formula; space group; case; theory; result; measured
ScAu; Pnma, no. 62; -; r2SCAN; "ΔE_hull 8 meV per atom; E_coh 4.58 eV/atom; DOS at the Fermi level 0.89 per eV per atom; γ_band 4.20 mJ/(mol K²); calculated density 10.02 g/cm^3; E_form (SOC) -0.900 eV/atom"; ScAu (Pm-3m): formation enthalpy -152 kJ/mol
La2YAg5; I4/mmm, no. 139; -; r2SCAN; "ΔE_hull 100 meV per atom; E_coh 3.50 eV/atom; DOS at the Fermi level 0.80 per eV per atom; γ_band 15.04 mJ/(mol K²); calculated density 7.77 g/cm^3"; -
Ta5Mn; Cmmm, no. 65; (001) plane strained biaxially by -4.5%; PBEsol+DMFT; γ 16.692 mJ/(mol K²); -
Sc11Si10; I4/mmm, no. 139; -; r2SCAN; "ΔE_hull 51 meV per atom; E_coh 5.14 eV/atom; DOS at the Fermi level 0.60 per eV per atom; γ_band 29.4 mJ/(mol K²); calculated density 3.33 g/cm^3"; -
La3LuBeS7; P63; -; r2SCAN; "constant-volume heat capacity (Cv, 50 K) 77 J/(mol K); constant-volume heat capacity (Cv, 100 K) 166 J/(mol K); constant-volume heat capacity (Cv, 200 K) 246 J/(mol K); constant-volume heat capacity (Cv, 298 K) 271 J/(mol K); constant-volume heat capacity (Cv, 600 K) 292 J/(mol K); constant-volume heat capacity (Cv, 1000 K) 296 J/(mol K)"; -
La5BiTe5; C2/m, no. 12; -; r2SCAN+rVV10; "ΔE_hull 30 meV per atom; E_coh 5.03 eV/atom; DOS at the Fermi level 0.38 per eV per atom; γ_band 9.8 mJ/(mol K²); calculated density 6.29 g/cm^3; E_form (SOC) -1.735 eV/atom"; -
Ni3AuC; Pm-3m; -; PBEsol+DMFT; γ 36.315 mJ/(mol K²); -
TiPd9Sb2; P4/mmm, no. 123; -; r2SCAN; "ΔE_hull 49 meV per atom; E_coh 4.35 eV/atom; DOS at the Fermi level 0.60 per eV per atom; γ_band 17.0 mJ/(mol K²); calculated density 10.97 g/cm^3; E_form (SOC) -0.451 eV/atom"; -
UHfSe4; C2/m, no. 12; -; r2SCAN+rVV10; "E_coh 5.39 eV/atom; DOS at the Fermi level 0.38 per eV per atom; γ_band 5.34 mJ/(mol K²); calculated density 7.28 g/cm^3; E_form (SOC) -1.479 eV/atom"; -
Ba2RuRhGe2; P-4m2, no. 115; uniaxial [100] strain of +1%, laterally clamped; PBEsol+DMFT; γ 8.568 mJ/(mol K²); -
Y2PtAl3; R-3m, no. 166; -; r2SCAN; "ΔE_hull 48 meV per atom; E_coh 4.98 eV/atom; DOS at the Fermi level 0.53 per eV per atom; γ_band 7.44 mJ/(mol K²); calculated density 6.51 g/cm^3; E_form (SOC) -0.859 eV/atom"; -
MgMoTeO6; P21212; -; r2SCAN+rVV10; "constant-volume heat capacity (Cv, 50 K) 28.8 J/(mol K); constant-volume heat capacity (Cv, 100 K) 73.8 J/(mol K); constant-volume heat capacity (Cv, 200 K) 135.0 J/(mol K); constant-volume heat capacity (Cv, 298 K) 167.4 J/(mol K); constant-volume heat capacity (Cv, 600 K) 205.2 J/(mol K); constant-volume heat capacity (Cv, 1000 K) 216.9 J/(mol K)"; -
PtAu2ZrO5; Pmn2_1, no. 31; -; PET-OMat, harmonic, on a structure that the potential relaxed and DFT didn't; "upper-to-lower edge frequency ratio of the lowest phonon band gap (machine-learning potential, 1 if no gap) 1; zero-point vibrational energy (ZPVE) from a machine-learning interatomic potential 58.1 meV per atom; harmonic lattice entropy at 298 K from ML force field phonons 226.8 J/(mol K)"; -
Li2MgPd2ZnGa2; P-4m2, no. 115; -; r2SCAN; "ΔE_hull 7 meV per atom; E_coh 3.07 eV/atom; DOS at the Fermi level 0.28 per eV per atom; γ_band 5.36 mJ/(mol K²); calculated density 6.55 g/cm^3"; -
La3Ir4Si4; Immm; -; r2SCAN; "ΔE_hull 31 meV per atom; E_coh 6.44 eV/atom; DOS at the Fermi level 0.50 per eV per atom; γ_band 13.1 mJ/(mol K²); calculated density 10 g/cm^3; E_form (SOC) -1.071 eV/atom"; -
Bi2P4O13; C2/c, no. 15; -; r2SCAN; "vib. entropy (50 K) 36 J/(mol K); vib. entropy (100 K) 108 J/(mol K); vib. entropy (200 K) 241 J/(mol K); vib. entropy (298 K) 352 J/(mol K); vib. entropy (600 K) 602 J/(mol K); vib. entropy (1000 K) 823 J/(mol K)"; -
sodium disulfate (Na2S2O7); P-1, no. 2; -; r2SCAN; "constant-volume heat capacity (Cv, 50 K) 44 J/(mol K); constant-volume heat capacity (Cv, 100 K) 95 J/(mol K); constant-volume heat capacity (Cv, 200 K) 150 J/(mol K); constant-volume heat capacity (Cv, 298 K) 184 J/(mol K); constant-volume heat capacity (Cv, 600 K) 235 J/(mol K); constant-volume heat capacity (Cv, 1000 K) 257 J/(mol K)"; -
Sc4PBr5; C2/m, no. 12; -; r2SCAN+rVV10; "ΔE_hull 13 meV per atom; E_coh 4.53 eV/atom; DOS at the Fermi level 0.34 per eV per atom; γ_band 7.9 mJ/(mol K²); calculated density 4.23 g/cm^3"; -
CaNi2Sn; P63/mmc; -; r2SCAN; "ΔE_hull 46 meV per atom; E_coh 3.99 eV/atom; DOS at the Fermi level 0.53 per eV per atom; γ_band 5.00 mJ/(mol K²); calculated density 5.82 g/cm^3; E_form (SOC) -0.331 eV/atom"; -
K2UPuS4; P2/m; -; r2SCAN+rVV10; "E_coh 4.86 eV/atom; DOS at the Fermi level 0.33 per eV per atom; γ_band 6.16 mJ/(mol K²); calculated density 5.33 g/cm^3; E_form (SOC) -1.857 eV/atom"; -
TiCo6Al6; Immm, no. 71; -; PBEsol+DMFT; γ 60.23 mJ/(mol K²); -
NiAu3In8; Pm-3m, no. 221; -; PET-OMAD-S (machine-learned potential); "direction-averaged CLTE at room temperature 17.11 ppm/K; mode-averaged Grüneisen parameter at room temperature 2.039; Cp (300 K) 301.4 J/(mol K); 298.15 K entropy 537.5 J/(mol K)"; -
Ca5MnSe6; C2/m, no. 12; -; r2SCAN+rVV10; "vib. entropy (50 K) 42 J/(mol K); vib. entropy (100 K) 148 J/(mol K); vib. entropy (200 K) 314 J/(mol K); vib. entropy (298 K) 426 J/(mol K); vib. entropy (600 K) 630 J/(mol K); vib. entropy (1000 K) 781 J/(mol K)"; -
MnGa4Al; I4/mcm; -; r2SCAN; "ΔE_hull 83 meV per atom; E_coh 3.07 eV/atom; DOS at the Fermi level 0.41 per eV per atom; γ_band 5.76 mJ/(mol K²); calculated density 6.02 g/cm^3"; -
Rb3Sc2Cl9; R-3c; -; r2SCAN+rVV10; "vib. entropy (50 K) 99 J/(mol K); vib. entropy (100 K) 235 J/(mol K); vib. entropy (200 K) 428 J/(mol K); vib. entropy (298 K) 557 J/(mol K); vib. entropy (600 K) 794 J/(mol K); vib. entropy (1000 K) 970 J/(mol K)"; -
Nb2WS6; C2/m, no. 12; -; PBEsol+DMFT; γ 5.931 mJ/(mol K²); -
Sr6Mg3Cd12As14; P-3, no. 147; element: Mg; a learned potential, harmonic, at constant volume, without any electrons' part, on a structure that the potential relaxed and DFT didn't; MLIP harmonic CV(298 K) 840 J/(mol K); -
CoAg2Ni6Cu6; Fmm2; at 6 GPa; PBEsol+DMFT; γ 157.9 mJ/(mol K²); -
NiCuIn4; P4/mmm, no. 123; with the lattice vectors of NiAgIn4; PBEsol+DMFT; γ 5.694 mJ/(mol K²); -
PtNi6Zn2; C2/m, no. 12; (100) surface plane, 3.8 Å thick; PBEsol+DMFT; γ 279.63 mJ/(mol K²); -
Sc4Ag3Al; P4/mmm, no. 123; -; r2SCAN; "ΔE_hull 1 meV per atom; E_coh 3.86 eV/atom; DOS at the Fermi level 0.66 per eV per atom; γ_band 12.48 mJ/(mol K²); calculated density 5.56 g/cm^3"; -
EuCu2; Imma, no. 74; -; r2SCAN; "ΔE_hull 2 meV per atom; E_coh 3.43 eV/atom; DOS at the Fermi level 0.52 per eV per atom; γ_band 3.69 mJ/(mol K²); calculated density 8.10 g/cm^3"; -